- SnAuSb [P3m1]: DFT (PBEsol) (remark: without LO-TO splitting) top optical phonon 135 cm⁻¹
- LuKO2 [P63/mmc]: AM05 (remark: without LO-TO splitting) top optical phonon 495 cm⁻¹
- rocksalt AgCl [Fm-3m]: r2SCAN meta-GGA (remark: without LO-TO splitting) top optical phonon 115 cm⁻¹ [measured: highest zone-centre phonon = 105 cm⁻¹ (290 K, far-infrared reflection)]
- CrTlP2O7 [P21/c]: r²SCAN+U (remark: without LO-TO splitting) top optical phonon 1257 cm⁻¹
- zincblende CdS, applied [110]–[001] shear of +3%: r2SCAN meta-GGA (remark: without LO-TO splitting) top optical phonon 230 cm⁻¹ [measured: CdS (F-43m): highest zone-centre phonon = 246 cm⁻¹ (film, 4.1 nm, 100 K, in situ resonant Raman)]
- orthorhombic TaLaO4, under biaxial strain of -1.2% in the (010) plane: r2SCAN meta-GGA (remark: without LO-TO splitting) top optical phonon 835 cm⁻¹ [measured: unstrained TaLaO4 (P21/c): highest zone-centre phonon = 832 cm⁻¹ (polycrystal, 97.5% dense, infrared reflectivity fit)]
- FePd [Pm-3m], same cell size and shape as CoFe: EAM (force field) (remark: without LO-TO splitting) top optical phonon 313 cm⁻¹
- LaGaSe2 [P21], +3% biaxial strain in the (001) plane, other dimensions held: HSE06 hybrid DFT (remark: without LO-TO splitting) top optical phonon 220 cm⁻¹
- Cu2CaSiS4 [I-42m], +1.6% strain along the [100] axis, no transverse cell relaxation: r2SCAN meta-GGA (remark: without LO-TO splitting) top optical phonon 507 cm⁻¹
- ordered CdTe0.25Se0.75 [P-43m]: B3LYP (remark: without LO-TO splitting) top optical phonon 160 cm⁻¹
- Cr3BO6 [Pnma]: r²SCAN+U (remark: without LO-TO splitting) top optical phonon 1016 cm⁻¹
- Pt5Rh [Cmmm], under biaxial strain of +1.5% in the (010) plane: HSE06 hybrid DFT (remark: without LO-TO splitting) top optical phonon 196 cm⁻¹
- ZnO [P63mc]: Tersoff (force field) (remark: without LO-TO splitting) top optical phonon 662 cm⁻¹
- AlScYN3 [P3m1], +1.6% [1-100] uniaxial strain: r2SCAN meta-GGA (remark: without LO-TO splitting) top optical phonon 677 cm⁻¹
- YTiF6 [Immm]: r²SCAN+U (remark: has imaginary modes; without LO-TO splitting) top optical phonon 628 cm⁻¹
- AlYI4 [C2/m], same cell size and shape as YGaI4: DFT-LDA (remark: without LO-TO splitting) top optical phonon 211 cm⁻¹